Crystal	Symmetry	System	measured	Theory	Result
InMg<sub>5</sub>Y<sub>4</sub>	C2/m	-	-	r²SCAN	volume 26.3 Å3/atom
Ta5Mo2	C2/m	(001) surface, 7.2 Å film	-	r²SCAN	WF 3.72 eV
amorphous Si<sub>27.5</sub>Y<sub>10.2</sub>O<sub>46.8</sub>N<sub>15.6</sub>	-	-	-	a learned potential	density 3.328 g/cc; atomic number density ρ<sub>0</sub> 75.872 atoms/nm³; mean coordination of the cations 4.663
VMg<sub>2</sub>CaF<sub>8</sub>	Cmmm	at a temperature of 300 K	-	r²SCAN+U	median phonon mean free path for heat conduction 12 nm; median heat-carrier speed 3.2 km/s; median relaxation time τ of the heat carriers 3.5 ps
SrBiO3	R3	-	-	strained cells' stresses (r²SCAN)	longitudinal elastic modulus (AMSET input) 143 GPa
NiAs-type AlAs	P6<sub>3</sub>/mmc	-	AlAs (F-43m): volume = 22.67 Å³/atom (diffraction)	CHGNet 0.3.0 (machine-learned potential)	volume 18.6 Å3/atom
Al<sub>4</sub>Pd	Ccce	-	-	r²SCAN	magnetic moment per atom 0.00 μB per atom
Mg<sub>0.25</sub>Ni<sub>0.75</sub>O	Fm-3m	configurationally random alloy	-	r²SCAN+U	site-averaged size of the atomic-sphere spin moment on nickel 1.67 μ_B
Zn<sub>2</sub>TlCs<sub>2</sub>F<sub>7</sub>	I4/mmm	-	-	r²SCAN	energy spacing of the two uppermost valence bands 0.52 eV
Al<sub>2</sub>PtPdBa	P4/nmm	-	-	r²SCAN	incompressibility 84 GPa
SnSr<sub>6</sub>O<sub>8</sub>	Fm-3m	-	-	GGA-PBEsol	lowest optical phonon frequency at Γ (imaginary shown as negative) 72.49 cm⁻¹; one-third of the trace of the high-frequency dielectric tensor 3.652; average lattice thermal conductivity at 300 K 5.080 W m⁻¹ K⁻¹; average lattice thermal conductivity of the isotopically pure crystal at 300 K 5.097 W m⁻¹ K⁻¹; polarization-averaged long-wavelength refractive index 1.911; extraordinary minus ordinary refractive index 0.000
Nb<sub>2</sub>O<sub>5</sub>	P2<sub>1</sub>/m	at a temperature of 300 K	-	r²SCAN+rVV10	frequency ω at which the normalized cumulative κ<sub>L</sub> reaches 50% 75 cm⁻¹; frequency ω at which the normalized cumulative κ<sub>L</sub> reaches 90% 307 cm⁻¹
SrMg<sub>2</sub>Bi<sub>2</sub>(10-11)/CaMg<sub>2</sub>Sb<sub>2</sub>(10-11) interface	-	-	-	r²SCAN+rVV10	work per unit area to separate the interface into two free surfaces 1.08 J/m2; shortest film–substrate distance 2.84 Å; interfacial dipole shift -0.153 eV
BiY<sub>2</sub>	I4/mmm	-	-	r²SCAN+rVV10	NN Y–Bi separation 3.17 Å; closest Y–Y contact distance 3.20 Å
K4TiMn2As4	I-42m, no. 121	-	-	r²SCAN+rVV10	density 3.45 g/cc; cohesive energy 3.23 eV/atom
SnHf<sub>3</sub>O<sub>8</sub>	P1	-	-	evGW0 from r²SCAN	minimum vertical QP gap in eigenvalue-only self-consistent GW with fixed W (evGW0) 6.04 eV